Formula & Space group & System & Method & Remark & Result & experiment \\
\hline
Cd$_{4}$BeTe$_{5}$ & Imm2 & (100) surface plane, 4.4 Å film & r2SCAN+D3(BJ)+SOC & doubtful: it includes the strain energy of another functional's geometry & surface energy per unit area 0.3 J/m² & - \\
C$_{4}$H$_{7}$NO$_{4}$ & C2/c & - & r2SCAN+rVV10 & - & theoretical E$_{g}$ 5.1 eV & - \\
CrCoCuO$_{4}$ & P4$_{1}$22 & - & r2SCAN+U & - & electron band mass 4.50 m₀ & - \\
monoclinic Li$_{2}$CO$_{3}$ & - & at 300 K & r2SCAN & - & size of cubic forces relative to harmonic forces in per cent for classical thermal motion 14 & - \\
amorphous 65.9ZnO-18.3In$_{2}$O$_{3}$-12.2SiO$_{2}$-3.7Ga$_{2}$O$_{3}$ (mol%) & - & - & r2SCAN & a learned potential made the glass & static dielectric constant 11.7 & - \\
NiAs-type CuSn & P6$_{3}$/mmc & +1.2% biaxial strain in the (10-10) plane & TM & - & cell volume per atom 18 A^3/atom & unstrained CuSn (P63/mmc): volume 19.33 Å³/atom (diffraction) \\
Ga$_{2}$MnS$_{2}$Se$_{2}$ & P1 & - & evGW0@r2SCAN & - & theoretical E$_{g}$ 3.1 eV & - \\
NbZn2Ga & P4/mmm & - & r2SCAN & - & cell volume per atom 15 A^3/atom & - \\
Pb$_{4}$CdS$_{2}$Se$_{3}$ & Imm2 & - & PET-MAD-S 1.6 (machine-learned potential) & without LO-TO splitting & top zone-centre optical mode 241 cm⁻¹ & - \\
ZnPtIrMg & F$\bar{4}$3m & - & r2SCAN & - & formation energy -0.5 eV/atom & - \\
TlYS2 & R-3m & - & HSE06 & - & theoretical lowest direct bandgap 3.25 eV & - \\
C$_{10}$H$_{14}$MnN$_{4}$O$_{8}$ & P$\bar{1}$ & - & r2SCAN+rVV10 & - & distance to the convex hull 215 meV per atom; E$_{coh}$ 4.74 eV/atom; mass density 1.84 g/cm^3 & - \\
tetragonal K5ZnO2Te & No. 123 & - & r2SCAN+rVV10 & - & μ_0M_s 0.037 T; spin polarisation at the Fermi level -6 % & - \\
SnRb$_{2}$Cl$_{4}$Br$_{2}$ & I4/mmm & - & r2SCAN & - & electron band mass 0.47 m₀ & - \\
Ta$_{2}$CoS$_{5}$ & Cmcm & - & r2SCAN with spin–orbit coupling & - & cobalt orbital moment m$_{orb}$ for S ∥ a 0.071 μ_B; tantalum orbital moment m$_{orb}$ for S ∥ a -0.020 μ_B; μ$_{orb}$ of Co (spins ∥ b) 0.074 μ_B & - \\
GaTi$_{2}$C & R3m & - & HSE06 & - & electronic density of states near the Fermi level (within about 0.2 eV) 0.219 states/eV per atom; mean carrier speed at the Fermi energy 6.050 10⁵ m/s & - \\
K4Pr2TeSe2S4 & P2 & - & r2SCAN & - & shear modulus 18 GPa; modulus of elasticity in tension 46 GPa & - \\
AlAuSi$_{2}$As$_{4}$ & I$\bar{4}$ & temperature: 600, bands: hse06, carriers: electrons, doping: 19 & strained cells' stresses (r2SCAN) & - & longitudinal elastic modulus (AMSET input) 137 GPa & - \\
CuMg2(PO4)2 & P-1 & - & r2SCAN with spin–orbit coupling & - & orbital magnetic moment of copper with spins along [1 0.82 −0.03] 0.024 μ_B; orbital magnetic moment of copper with spins along [−0.88 1 −0.45] 0.028 μ_B & - \\
CrRb$_{2}$Te$_{3}$O$_{12}$ & R$\bar{3}$m & - & r2SCAN & - & distance to the convex hull 0.0 meV per atom; E$_{coh}$ 4.03 eV/atom; mass density 5.22 g/cm^3; ΔE$_{f}$ with SOC -1.469 eV/atom & - \\
Ru$_{2}$Sr$_{4}$O$_{9}$ & P321 & - & r2SCAN & - & band-gap shift per unit pressure -16.6 meV/GPa; theoretical volumetric deformation potential of the energy gap 1.56 eV; theoretical change in the smallest direct energy gap per unit volumetric strain 1.48 eV; fractional change in magnetic moment per fractional change in volume 0.18; bulk modulus B 94.1 GPa & - \\
Zn$_{2}$Ag$_{2}$TeO$_{6}$ & C2/m & (010) surface plane, 4.6 Å film & PBEsol & - & valence band maximum below the vacuum level 5.3 eV & - \\
Pt$_{4}$Rh$_{4}$Ti & Cm & - & r2SCAN & - & Im ε$_{inter}$ at ħω = 0.5 eV 207; Im ε$_{inter}$ at ħω = 0.75 eV 124; Im ε$_{inter}$ at ħω = 1 eV 78; Im ε$_{inter}$ at ħω = 1.25 eV 60; Im ε$_{inter}$ at ħω = 1.5 eV 48; Im ε$_{inter}$ at ħω = 2 eV 35 & - \\
HfSbS4 & C2/m & sheet, 1 layer & r2SCAN+rVV10 & doubtful & vacuum work function 5.9 eV & - \\
AlFe$_{2}$ & Pnma & - & r2SCAN & - & maximum ρλ over the transport axes 13.4 ×10⁻¹⁶ Ω m²; spin polarization P of the electric current 65 % & - \\
Au2S & Pn-3m & +1.6% uniaxial strain along [111], other dimensions held & HSE06 & - & theoretical lowest direct bandgap 3.055 eV; elastic strain energy 1.555 meV per atom; σ$_{uniaxial}$ (tensile > 0) 1.294 GPa & - \\
Mo$_{3}$Nb & Fm$\bar{3}$m & - & r2SCAN & - & formation energy -0.1 eV/atom & - \\
Fr2PaBr6 & Fm-3m & - & r2SCAN+rVV10 & - & theoretical E$_{g}$ 1.2 eV & - \\
LaAs$_{2}$P$_{3}$ & P2$_{1}$/m & Vac$_{\mathrm{As}}$ & HSE06 & - & acceptor ionization energy (1−/0) 0.02 eV; trap depth E$_{c}$ − E$_{t}$ (1−/0) 0.07 eV & - \\
rhombohedral La7AsBr12 & No. 148 & - & r2SCAN+rVV10 & - & density of states at the Fermi level 0.26 per eV per atom & - \\
V6GaAs & Pm-3 & - & r2SCAN & - & density of states at the Fermi level 1.28 per eV per atom & - \\
MnCuF$_{6}$ & P$\bar{1}$ & - & r2SCAN+U & - & Mn quadrupolar coupling constant C$_{Q}$ (absolute value) 30.2 MHz; Mn NQR frequency ν$_{NQR}$ (highest line) 9.06 MHz & - \\